DFT results

Within r²SCAN, harmonic, at constant volume, NbGaSi [Cmcm, orthorhombic] is found to have a constant-volume heat capacity at 298 K (r2SCAN, harmonic approximation) of 66.6 J/(mol K).

HfNbSi2 [Pmc2_1, orthorhombic] was studied in r²SCAN, where its E_above_hull equals 80 meV atom⁻¹, its atomisation energy per atom equals 6.25 eV atom⁻¹, its DOS at the Fermi level equals 0.42 per eV per atom, its bare linear specific-heat coefficient γb equals 3.92 mJ/(mol K²), its ρ equals 8.44 g/cm³ and its ΔHf (incl. SOC) equals -0.721 eV atom⁻¹.

Ca2LaNi8Pt [R-3m, rhombohedral] was studied in r²SCAN, where its E_above_hull equals 7 meV atom⁻¹, its atomisation energy per atom equals 4.57 eV atom⁻¹, its DOS at the Fermi level equals 0.60 per eV per atom, its bare linear specific-heat coefficient γb equals 16.9 mJ/(mol K²), its ρ equals 8.18 g/cm³ and its ΔHf (incl. SOC) equals -0.319 eV atom⁻¹.

BaPtSi [P2_13, cubic] was studied in r²SCAN, where its isochoric molar heat capacity at 50 K equals 30.6 J/(mol K), its isochoric molar heat capacity at 100 K equals 50.1 J/(mol K), its isochoric molar heat capacity at 200 K equals 65.1 J/(mol K), its isochoric molar heat capacity at 298 K equals 69.9 J/(mol K), its isochoric molar heat capacity at 600 K equals 73.5 J/(mol K) and its isochoric molar heat capacity at 1000 K equals 74.4 J/(mol K).

Ba2CaWO6 [I4/m, tetragonal] was studied in GGA-PBEsol, where its wavenumber of the lowest-lying optical phonon at the Brillouin zone centre (negative if imaginary) equals 40.68 cm⁻¹, its coefficient of linear expansion at 300 K averaged over the three principal axes equals 10.47 ×10⁻⁶ K⁻¹, its linear thermal expansivity normal to the c-axis at 300 K equals 16.92 ×10⁻⁶ K⁻¹, its heat-capacity-weighted average of the mode Grüneisen parameters at 300 K equals 1.662, its constant-pressure heat capacity at 300 K equals 207.7 J/(mol K) and its entropy (298.15 K) equals 255.8 J/(mol K).

Within r²SCAN, NiRh4CuAl2 [P4/mmm, tetragonal] is found to have an E_above_hull of 33 meV atom⁻¹, an atomisation energy per atom of 5.27 eV atom⁻¹, a DOS at the Fermi level of 0.46 per eV per atom, a bare linear specific-heat coefficient γb of 8.72 mJ/(mol K²) and a ρ of 9.45 g/cm³.

CoSi4 [P3_121, trigonal] was studied in r²SCAN, where its E_above_hull equals 167 meV atom⁻¹, its atomisation energy per atom equals 4.75 eV atom⁻¹, its DOS at the Fermi level equals 0.29 per eV per atom, its bare linear specific-heat coefficient γb equals 3.45 mJ/(mol K²) and its ρ equals 4.17 g/cm³.

Within r²SCAN, Rh6Zn5Ga [Cmmm, orthorhombic] is found to have an E_above_hull of 0.0 meV atom⁻¹, an atomisation energy per atom of 4.09 eV atom⁻¹, a DOS at the Fermi level of 0.38 per eV per atom, a bare linear specific-heat coefficient γb of 10.9 mJ/(mol K²) and a ρ of 10.54 g/cm³.

Within r²SCAN, harmonic, MgAl2SiN4 [Pmn2_1, orthorhombic] is found to have a ratio of upper to lower edge energy of the lowest-energy phonon gap with the r2SCAN meta-GGA (taken as 1 if gapless) of 1, a r2SCAN ZPE of 98.9 meV atom⁻¹ and an entropy of lattice vibrations at 298 K at the r2SCAN level of 82.4 J/(mol K).

Within r²SCAN, Fe12SiB5 [Immm, orthorhombic] is found to have an E_above_hull of 102 meV atom⁻¹, an atomisation energy per atom of 5.24 eV atom⁻¹, a DOS at the Fermi level of 0.60 per eV per atom, a bare linear specific-heat coefficient γb of 25.2 mJ/(mol K²) and a ρ of 7.18 g/cm³.

Within r²SCAN, harmonic, at constant volume, Sr3TeO4Br2 [Amm2, orthorhombic] is found to have a constant-volume heat capacity at 298 K (r2SCAN, harmonic approximation) of 216 J/(mol K).

Within r²SCAN+rVV10, 1T-HfTe2 [P-3m1] is found to have an E_above_hull of 0.0 meV atom⁻¹, an atomisation energy per atom of 4.88 eV atom⁻¹, a DOS at the Fermi level of 0.12 per eV per atom, a bare linear specific-heat coefficient γb of 0.87 mJ/(mol K²), a ρ of 7.78 g/cm³ and a ΔHf (incl. SOC) of -0.977 eV atom⁻¹.

Within r²SCAN, Y3Ni8Sn [R3m] is found to have an E_above_hull of 77 meV atom⁻¹, an atomisation energy per atom of 4.75 eV atom⁻¹, a DOS at the Fermi level of 0.80 per eV per atom, a bare linear specific-heat coefficient γb of 22.6 mJ/(mol K²), a ρ of 8.04 g/cm³ and a ΔHf (incl. SOC) of -0.351 eV atom⁻¹.

Within harmonic phonons in HSE06 (with PBEsol+U's Born charges), CuV2O6 [P-1, triclinic] is found to have a S_vib (298 K, HSE06) of 168.3 J/(mol K), a heat capacity at 298 K in the harmonic approximation (HSE06) of 160.2 J/(mol K), a high-to-low edge ratio of the lowest-lying vibrational band gap with the HSE06 hybrid functional (1 for a gapless spectrum) of 1.03, a maximum HSE06 phonon frequency at Γ (no NAC) of 1041 cm⁻¹, a largest imaginary phonon frequency (HSE06, given as negative, 0 if none) of 0 cm⁻¹ and a HSE06 frequency of the softest zone-centre optic mode (negative when imaginary) of 95 cm⁻¹. In experiments on it, the heat capacity is 175.1 J/(mol K) (powder, 320 K, DSC).

Zr6RhS2 [Pnnm, orthorhombic] was studied in r²SCAN, where its E_above_hull equals 2 meV atom⁻¹, its atomisation energy per atom equals 6.09 eV atom⁻¹, its DOS at the Fermi level equals 0.71 per eV per atom, its bare linear specific-heat coefficient γb equals 14.94 mJ/(mol K²) and its ρ equals 6.77 g/cm³.

Zr2GaSi [Amm2, orthorhombic] was studied in r²SCAN, where its E_above_hull equals 8 meV atom⁻¹, its atomisation energy per atom equals 5.60 eV atom⁻¹, its DOS at the Fermi level equals 0.41 per eV per atom, its bare linear specific-heat coefficient γb equals 3.92 mJ/(mol K²) and its ρ equals 6.31 g/cm³.

Within r²SCAN, Y3Co4Si4 [Immm, orthorhombic] is found to have an E_above_hull of 72 meV atom⁻¹, an atomisation energy per atom of 5.20 eV atom⁻¹, a DOS at the Fermi level of 0.51 per eV per atom, a bare linear specific-heat coefficient γb of 13.3 mJ/(mol K²) and a ρ of 5.70 g/cm³.

Within PBEsol+DMFT, CuAgBrCl3 [P1, triclinic] is found to have a Sommerfeld constant of 4.968 mJ/(mol K²).

Sr7Pt3 [Pnma] was studied in r²SCAN, where its E_above_hull equals 0.0 meV atom⁻¹, its atomisation energy per atom equals 3.62 eV atom⁻¹, its DOS at the Fermi level equals 0.48 per eV per atom, its bare linear specific-heat coefficient γb equals 11.2 mJ/(mol K²), its ρ equals 5.71 g/cm³ and its ΔHf (incl. SOC) equals -0.626 eV atom⁻¹.

scheelite-type BaWO4 [I4_1/a, tetragonal] (started as C2/c) was studied in GGA-PBEsol, where its wavenumber of the lowest-lying optical phonon at the Brillouin zone centre (negative if imaginary) equals 58.27 cm⁻¹, its coefficient of linear expansion at 300 K averaged over the three principal axes equals 12.04 ×10⁻⁶ K⁻¹, its heat-capacity-weighted average of the mode Grüneisen parameters at 300 K equals 1.146, its constant-pressure heat capacity at 300 K equals 118.26 J/(mol K) and its entropy (298.15 K) equals 156.30 J/(mol K). Experimentally, it has a linear thermal expansion coefficient of 23 10⁻⁶/K (tetragonal, along c), a heat capacity of 133.8 J/(mol K) (298 K) and a standard entropy of 152 J/(mol K) (tetragonal).

Within r²SCAN+rVV10, La3YSb3 [C2, monoclinic] is found to have an E_above_hull of 28 meV atom⁻¹, an atomisation energy per atom of 4.92 eV atom⁻¹, a DOS at the Fermi level of 1.09 per eV per atom, a bare linear specific-heat coefficient γb of 18.06 mJ/(mol K²), a ρ of 6.65 g/cm³ and a ΔHf (incl. SOC) of -1.293 eV atom⁻¹.

NbTaW [Imma] was studied in PBEsol+DMFT, where its Sommerfeld constant equals 3.189 mJ/(mol K²).

CrNi14Al [P4/mmm, tetragonal] was studied in r²SCAN, where its E_above_hull equals 21 meV atom⁻¹, its atomisation energy per atom equals 4.60 eV atom⁻¹, its DOS at the Fermi level equals 0.95 per eV per atom, its bare linear specific-heat coefficient γb equals 36.0 mJ/(mol K²) and its ρ equals 8.67 g/cm³.

Within r²SCAN, CaAg4Al6 [P-6m2] is found to have an E_above_hull of 38 meV atom⁻¹, an atomisation energy per atom of 3.34 eV atom⁻¹, a DOS at the Fermi level of 0.32 per eV per atom, a bare linear specific-heat coefficient γb of 8.4 mJ/(mol K²) and a ρ of 5.22 g/cm³.

Within r²SCAN, orthorhombic Er5Si4 is found to have an E_above_hull of 21 meV atom⁻¹, a DOS at the Fermi level of 0.68 per eV per atom, a bare linear specific-heat coefficient γb of 14.40 mJ/(mol K²), a ρ of 7.85 g/cm³ and a total magnetic moment μ_tot excluding 4f electrons of 1.07 μB per formula unit. When Er5Si4 (Pnma) is measured, the density is 7.983 g/cm³ (X-ray).

Within r²SCAN, Zr3PtO [Cmcm, orthorhombic] is found to have an E_above_hull of 0.0 meV atom⁻¹, an atomisation energy per atom of 6.80 eV atom⁻¹, a DOS at the Fermi level of 0.52 per eV per atom, a bare linear specific-heat coefficient γb of 6.15 mJ/(mol K²), a ρ of 9.44 g/cm³ and a ΔHf (incl. SOC) of -1.685 eV atom⁻¹.

AsSe glass (atomic ratio As:Se = 47:53) was studied in r²SCAN+rVV10 (remark: a learned potential made the glass), where its vibrational entropy at 300 K equals 4.99 k_B per atom and its zero-point energy equals 26.5 meV atom⁻¹.

Within r²SCAN, Mg3Rh4Ga [P4/mmm, tetragonal] is found to have an E_above_hull of 1 meV atom⁻¹, an atomisation energy per atom of 4.32 eV atom⁻¹, a DOS at the Fermi level of 0.38 per eV per atom, a bare linear specific-heat coefficient γb of 7.12 mJ/(mol K²) and a ρ of 8.04 g/cm³.

Within r²SCAN, PaCuSi [P63/mmc] is found to have an E_above_hull of 0.0 meV atom⁻¹, an atomisation energy per atom of 5.45 eV atom⁻¹, a DOS at the Fermi level of 0.42 per eV per atom, a bare linear specific-heat coefficient γb of 2.97 mJ/(mol K²), a ρ of 9.79 g/cm³ and a ΔHf (incl. SOC) of -0.507 eV atom⁻¹.

ScVZn4 [F-43m, cubic] was studied in r²SCAN, where its E_above_hull equals 0.0 meV atom⁻¹, its atomisation energy per atom equals 2.74 eV atom⁻¹, its DOS at the Fermi level equals 0.32 per eV per atom, its bare linear specific-heat coefficient γb equals 4.56 mJ/(mol K²) and its ρ equals 6.46 g/cm³.

Within PBEsol+DMFT, IrRhHgGa [F-43m, cubic] is found to have a Sommerfeld constant of 3.616 mJ/(mol K²).

Within r²SCAN, Sr3Rh3P2 [Pnma, orthorhombic] is found to have an E_above_hull of 42 meV atom⁻¹, an atomisation energy per atom of 4.44 eV atom⁻¹, a DOS at the Fermi level of 0.35 per eV per atom, a bare linear specific-heat coefficient γb of 6.56 mJ/(mol K²) and a ρ of 6.22 g/cm³.